r²SCAN with HSE06 band edges predicts that Fe on Tb's site in TbBi2O4Br (P4/mmm) (in the growth that favours it most) has a formation energy E_f of the defect with charge 0 for a Fermi level at the top of the valence band of 1.55 eV and a formation energy E_f of the defect with charge -1 for a Fermi level at the top of the valence band of 3.72 eV. r²SCAN gives V4GePN2 (P-6m2) an E_f of -0.91 eV/atom. r²SCAN gives La4B6O15 (C2/c) a shortest B–O distance of 1.43 Å and a shortest La–O distance of 2.37 Å. DD-r²SCANH predicts that β-GaS (P63/mmc) (+2.25% uniaxial strain along [0001], other dimensions held) has a theoretical band gap of 2.94 eV. In the lab, unstrained GaS (beta polytype, hexagonal, P63/mmc) shows a band gap of 2.59 eV (77 K). r²SCAN+rVV10 predicts that SO2 (I41/amd) has a ΔE relative to Aea2 of 1177 meV atom⁻¹. r²SCAN predicts that a (110)-oriented Ca5Pt3 surface (I4/mcm) (terminated by a half layer of Ca, with Ca2Pt2 beneath) has a WF of 2.72 eV. GGA-PBEsol gives PbSn2ZnS4 (Cm) (-1.5% biaxial strain in the (100) plane) (remark: doubtful) a ⟨ε∞⟩ of 13.02 and a zero-frequency electronic refractive index (directional average) of 3.609. r²SCAN gives a (310)-oriented Y4RuAs3 surface (Pm-3m) (remark: perhaps lowered by a distortion) a γ_surf of 0.83 J/m². r²SCAN predicts that La6BiPSe4 (C2/m) has a V/N of 29.8 Å^3/atom. HSE gives YScCu2Sn2 (P3m1) a theoretical band gap of 0.00 eV. r²SCAN gives MgZn2TeO6 (C2/c) a ΔE_hull of 0.0 meV atom⁻¹, a cohesion energy of 4.17 eV/atom, a volumetric mass density of 5.52 g/cm3 and a formation energy E_f calculated with spin–orbit coupling (SOC) of -1.763 eV/atom. r²SCAN+rVV10 gives Na2LiGdI6 (C2) a magnetic polarization J of 0.22 T.